Computed values

| Formula | Symmetry | experimental value | Theory | Result |
|---|---|---|---|---|
| stishovite (SiO2) | P42/mnm | linear thermal expansion coefficient = 8 10⁻⁶/K (stishovite, along a, 291 to 773 K), linear thermal expansion coefficient = 7.8 10⁻⁶/K (stishovite, along a, 300 K), linear thermal expansion coefficient = 4.1 10⁻⁶/K (stishovite, along c, 298 to 673 K), Grüneisen parameter = 1.68 (polycrystal, 298 K, thermal Gruneisen parameter from measured heat capacity), heat capacity = 10.27 cal/(mol K) (stishovite) | PBEsol | lowest optical phonon at the zone centre (negative if imaginary) 216.7 cm⁻¹; mean linear thermal expansion coefficient at 300 K 4.111 10⁻⁶/K; thermal expansion coefficient across the c axis at 300 K 5.190 10⁻⁶/K; thermal expansion coefficient along the c axis at 300 K 1.952 10⁻⁶/K; mean Grüneisen parameter at 300 K 1.196; heat capacity at constant pressure at 300 K 42.39 J/(mol K) |
| In6 Ni6 Sc1 | Immm, orthorhombic | - | r²SCAN | energy above hull 63 meV/atom; cohesive energy 3.80 eV/atom; states at Fermi level 0.53 per eV per atom; unenhanced Sommerfeld coefficient 16.4 mJ/(mol K²); density 8.67 g/cm³ |